{"formula": "Rb-Au-Sn compound Rb₃AuSn₄", "sg": "#59", "case": "(100) face, 14.1 Å film", "xc": "HSE06", "surface formation energy [J m⁻²]": 0.23}
{"formula": "Co-Ni-Pt compound Co₂Ni₅Pt", "sg": "#71", "xc": "r2SCAN", "Co-projected spin moment magnitude from a calculation with spin-orbit coupling [Bohr magnetons]": 2.05, "Ni-projected spin moment magnitude from a calculation with spin-orbit coupling [Bohr magnetons]": 0.82, "Pt-projected spin moment magnitude from a calculation with spin-orbit coupling [Bohr magnetons]": 0.29, "net μ_spin (SOC) [μB per formula unit]": 7.88}
{"formula": "ZnWO₄ (111) (P2/c) on a Sr₃SiO₅ (101) (P4/ncc) substrate", "xc": "r2SCAN+rVV10", "separation work [J m⁻²]": 1.87, "shortest film–substrate distance [Å]": 1.89, "interfacial dipole shift [eV]": 2.00}
{"formula": "Li2CuO2", "sg": "C2/m", "case": "(20-1) surface, ending in Li over O, from the bulk band edges", "xc": "r2SCAN", "surface ionization energy [eV]": 3.31}
{"formula": "potassium metaperiodate", "sg": "#88", "case": "electrons", "xc": "HSE06 + SOC", "peak relaxation-time-normalized power factor at 300 K [×10¹⁰ W/(m K² s)]": 3.4, "peak relaxation-time-normalized power factor at 600 K [×10¹⁰ W/(m K² s)]": 9.0, "peak relaxation-time-normalized power factor at 900 K [×10¹⁰ W/(m K² s)]": 15}
{"formula": "Pb₄Cd₂Se₃Te₃", "sg": "#8", "xc": "PBEsol", "remark": "doubtful: the gap is so narrow that the bands may be inverted", "electron effective mass [m₀]": 0.19}
{"formula": "PrSeCl", "sg": "P4/nmm", "xc": "PBEsol", "elastic stiffness c44 [GPa]": 30.10, "maximum local spin moment [Bohr magnetons]": 1.938, "Poisson's ratio (Hill)": 0.289, "polycrystalline longitudinal elastic wave velocity v_l [km/s]": 4.374, "polycrystalline transverse sound velocity [km/s]": 2.381, "θ_D from the mean sound velocity [K]": 277.2}
{"formula": "cesium tin selenide CsSnSe₃", "sg": "#2", "case": "Hᵢ, in the growth that favours it most", "xc": "r2SCAN+rVV10 with HSE06 band edges", "formation energy (E_F = E_g/2) [eV]": 1.12}
{"formula": "HoRu2P2", "sg": "I4/mmm", "case": "99Ru Mössbauer spectrum", "xc": "r2SCAN", "Ru Mössbauer isomer shift with respect to ruthenium metal [mm/s]": -0.44, "Ru quadrupole interaction eQV_zz [mm/s]": 0.02, "electric field gradient V_zz at Ru [×10²¹ V/m²]": 0.22, "EFG asymmetry parameter η at the Ru site": 0.00}
{"formula": "BeSb₂F₁₂", "sg": "#1", "xc": "r2SCAN + SOC", "VB spin splitting [meV]": 10, "conduction-band spin splitting [meV]": 0.00}
{"formula": "Ba₂Ca₂Sb₂S", "sg": "#139", "xc": "HSE06 + SOC", "intrinsic electrical conductivity in the a direction divided by the relaxation time at 600 K [×10¹⁸ per Ω m s]": 0.0010, "intrinsic electrical conductivity in the a direction divided by the relaxation time at 900 K [×10¹⁸ per Ω m s]": 0.032, "conductivity-to-relaxation-time ratio (undoped, c direction, 600 K) [×10¹⁸ per Ω m s]": 0.00019, "conductivity-to-relaxation-time ratio (undoped, c direction, 900 K) [×10¹⁸ per Ω m s]": 0.0063}
{"formula": "cubic columbium carbide", "case": "+0.75% uniaxial strain along [111]", "xc": "PBEsol", "mean atomic volume [A^3/atom]": 11.1, "measured": "unstrained NbC (Fm-3m): volume 11.16 Å³/atom (diffraction)"}
{"formula": "EuHg2", "sg": "P6/mmm", "xc": "r2SCAN", "DOS at the Fermi level (SOC included) [per eV per atom]": 1.00}
{"formula": "barium chromium rhodium fluoride Ba₈CrRh₇F₄₀", "sg": "#2", "case": "(100) face", "xc": "r2SCAN", "surface formation energy [J m⁻²]": 0.45}
{"formula": "rubidium potassium indium chloride RbK₃In₂Cl₆", "sg": "#12", "xc": "HSE06", "computed band-gap energy [eV]": 4.21}
{"formula": "LaY3Al4O12", "sg": "R32", "xc": "r2SCAN", "electron effective mass [m₀]": 2.00}
{"formula": "tau-manganese aluminum", "sg": "#123", "case": "+0.5% uniaxial strain along [100]", "xc": "BEEF-vdW", "DOS within ~0.2 eV of E_F [states/eV per atom]": 0.547, "mean carrier speed at the Fermi energy [10⁵ m/s]": 4.592, "spin polarization around the Fermi energy [%]": -41.29, "maximum local spin moment [Bohr magnetons]": 2.384, "E_strained − E_unstrained [meV per atom]": 0.183, "uniaxial stress σ (positive in tension) [GPa]": 0.987, "measured": "unstrained MnAl (τ, P4/mmm): ordered moment 1.94 μB (for Mn)"}
{"formula": "yttrium tungsten nitride YWN₃", "sg": "#40", "xc": "r2SCAN", "refractive index n_a (E ∥ a)": 2.719, "n_b": 2.537, "index of refraction for c-polarized light": 2.530}
{"formula": "Mg-Pt-Au compound Mg₇Pt₂Au₂", "sg": "#44", "case": "(013) face", "xc": "r2SCAN", "surface formation energy [J m⁻²]": 1.04}
{"formula": "Li₂PbGeS₄", "sg": "#121", "case": "on the r2SCAN structure", "xc": "G0W0 and the Wannier-Mott model, for the lowest exciton, which may be dark or indirect", "remark": "with the binding by the Wannier–Mott model", "computed E_g (optical) [eV]": 3.46, "measured": "band gap 2.41 eV"}
{"formula": "orthorhombic GeS2", "sg": "Fdd2", "case": "interstitial H", "xc": "r2SCAN+rVV10 with HSE06 band edges", "charge-state transition level (−/+) referenced to the VBM [eV]": 2.17, "charge-state transition level (−/+) under the CBM [eV]": 1.36}
{"formula": "strontium uranium vanadium oxide Sr₂UVO₆", "sg": "#14", "xc": "HSE06", "computed smallest direct gap [eV]": 3.03}
{"formula": "Ce-Lu-In compound CeLu₂In₃", "sg": "#123", "xc": "PBEsol", "DOS within ~0.2 eV of E_F [states/eV per atom]": 1.506, "spin polarization around the Fermi energy [%]": 45.77, "maximum local spin moment [Bohr magnetons]": 0.645}
{"formula": "GaSCl", "sg": "#160", "xc": "r2SCAN+rVV10", "interlayer sliding barrier [meV/Å²]": 1.09}
{"formula": "iron tantalum fluoride FeTa₂F₁₂", "sg": "#2", "xc": "r2SCAN+U+rVV10", "net magnetization [Bohr magnetons per atom]": 0.27}
{"formula": "Ba2Au6Ge", "sg": "P-3m1", "xc": "r2SCAN", "Drude plasma energy ħΩ_p [eV]": 4.25, "root-mean-square Fermi velocity [×10⁵ m/s]": 7.46, "product of resistivity and mean free path [×10⁻¹⁶ Ω m²]": 21.7, "minimum unscreened plasma frequency [eV]": 3.85, "largest intraband plasma frequency [eV]": 4.43, "ρ_0λ along the best axis [×10⁻¹⁶ Ω m²]": 20.6}
{"formula": "amorphous As-Se-Ge-In (32 at.% Se, 23 at.% Ge and 10 at.% In, balance As)", "xc": "r2SCAN+rVV10", "remark": "a learned potential made the glass", "mass density (ρ) [g cm⁻³]": 4.97}
{"formula": "magnesium niobium sulfide MgNb₃S₆", "sg": "#182", "xc": "r2SCAN", "G-modulus [GPa]": 49.8, "elastic modulus [GPa]": 122, "Poisson ratio": 0.23, "calculated density [g cm⁻³]": 4.35, "bulk modulus under hydrostatic loading [GPa]": 71.1, "universal anisotropy factor A_U": 0.76}
{"formula": "titanium nickelide", "sg": "#62", "xc": "r2SCAN", "Drude plasma energy ħΩ_p [eV]": 2.12, "root-mean-square Fermi velocity [×10⁵ m/s]": 2.23, "product of resistivity and mean free path [×10⁻¹⁶ Ω m²]": 27.1, "minimum unscreened plasma frequency [eV]": 1.78, "largest intraband plasma frequency [eV]": 2.36, "ρ_0λ along the best axis [×10⁻¹⁶ Ω m²]": 23.0}
{"formula": "LaGdO2Br2", "sg": "P4mm", "xc": "HSE06", "computed band-gap energy [eV]": 5.37}
{"formula": "orthorhombic LaInO3", "sg": "Pnma", "case": "at 600 K", "xc": "r2SCAN", "median phonon mean free path for heat conduction [nm]": 16, "median group speed of heat-conducting phonon modes [km/s]": 2.6, "median relaxation time τ of the heat carriers [ps]": 4.9}
{"formula": "KBaYSi2O7", "sg": "P21/c", "case": "N on O's site, site 4e at 0.18 0.7 0.76, in the growth that favours it most", "xc": "r2SCAN with HSE06 band edges", "remark": "further charges may be stable", "formation energy (E_F = E_g/2) [eV]": 1.37}